With r2SCAN+rVV10, we obtain for monoclinic Sb2Se5 (P21, No. 4) a bulk modulus of 11 GPa.

With r2SCAN meta-GGA, we obtain for Fe5SiC (Cmc21) a nearest neighbours (Fe–C) of 1.98 Å and a nearest neighbours (Fe–Si) of 2.30 Å.

With AMSET without the carriers' screening of phonons (r2SCAN's bands fitted to HSE06's, with spin-orbit coupling), we obtain for cubic Au3TaTe4 (P-43m, No. 215) (temperature: 900, bands: hse06, carriers: electrons, doping: 19) a Seebeck coefficient with 10¹⁹ electrons per cm³ at 900 K by AMSET of -630 μV/K, a peak power factor with electrons at 900 K by AMSET of 18.5 μW/(cm K²), a peak power factor with electrons at 900 K by AMSET along the best axis of 18.5 μW/(cm K²), a ratio of the best axis's peak power factor with electrons at 900 K by AMSET to the worst axis's at that doping of 1.0 and a peak figure of merit with electrons at 900 K for an assumed lattice of 1.23.

Calculations on rhombohedral Cs4Ag4Tl4BiSb3 (R3m, No. 160) with DFT (PBEsol) yield a volume of 35.1 Å³ per atom.

With r2SCAN+rVV10, we obtain for amorphous hafnium silicon bismuth oxide (Hf0.67Si0.18Bi0.15O1.925) (remark: a learned potential made the glass) a Cahill-Pohl minimum thermal conductivity at 300 K of 0.80 W/(m K), a Cahill-Pohl minimum thermal conductivity at high temperature of 0.87 W/(m K), a longitudinal speed of sound of 4.25 km/s and a transverse speed of sound of 2.26 km/s.

With r2SCAN meta-GGA, we obtain for the Cu 2p core level of cubic Cu2O (Pn-3m, No. 224) (reference: copper, in space group 225) a binding energy from the valence band top of 932.58 eV, a binding energy shift of -0.12 eV, an initial state part of the shift of -0.82 eV and a screening part of the shift of 0.70 eV.

Calculations on I-43d Y2C3(110) on P4mm PbTiO3(100) with r2SCAN+rVV10 (remark: this method failed a lab check: work of separation) yield a work of separation of 2.94 J/m².

With r2SCAN+rVV10, we obtain for orthorhombic In3Se (Imm2, No. 44) an interband ε2 (0.5 eV) of 17, an interband ε2 (0.75 eV) of 29, an interband ε2 (1 eV) of 27, an interband ε2 (1.25 eV) of 21, an interband ε2 (1.5 eV) of 19 and an interband ε2 (2 eV) of 23.

With r2SCAN shifted to the HSE06 gap, we obtain for tetragonal AgF2 (I4/mcm, No. 140) a theoretical onset above band gap of 0.09 eV, an onset of direct absorption at 10 per μm of 1.38 eV, a direct absorption at 589 nm of 79 per μm and an efficiency of an ideal solar cell 0.5 μm thick by direct absorption of 28.8 %.

Calculations on orthorhombic Fe2Mo3O8 (Cmc21, No. 36) with HSE06 hybrid DFT yield a sizes of the largest moments within atomic spheres (Fe) of 3.46 μB. In experiments on Fe2Mo3O8 (hexagonal polar, P63mc), the ordered moment is 4.61 μB (for Fe, 1.7 K, neutron powder diffraction).

Calculations on Sc3Mg12Ag (P4/mmm) with r2SCAN meta-GGA yield a log moment slope with log volume of 0.48 and a hydrostatic bulk modulus of 46.4 GPa.

With evGW0, we obtain for MgCdSe2 (P-4m2) a theoretical band gap of 3.23 eV.